Simulation summary

DFT-PBEsol predicts that tetragonal RhGa<sub>3</sub> (P4<sub>2</sub>/mnm) has a unit-cell parameter a of 6.468 Å and a c of 6.545 Å. In the lab, it shows a = 6.481, c = 6.527 Å (powder XRD).